1. AlB2-type ScB2 in P6/mmm: DFT-PBEsol volume per atom 10 Å3/atom [lab value: volume = 10.08 Å³/atom (diffraction)]
2. rhombohedral Ba1 Ni4 Sb2 in R$\bar{3}$m, no. 166: DFT (r2SCAN) volume per atom 19 Å3/atom
3. Tutton salt Cs$_{2}$Mn(SO$_{4}$)$_{2}$·6H$_{2}$O: r²SCAN+U volume per atom 12 Å3/atom
4. triclinic Hg1 I6 Mg1 Rb2 in P1, no. 1: r²SCAN+rVV10 volume per atom 41 Å3/atom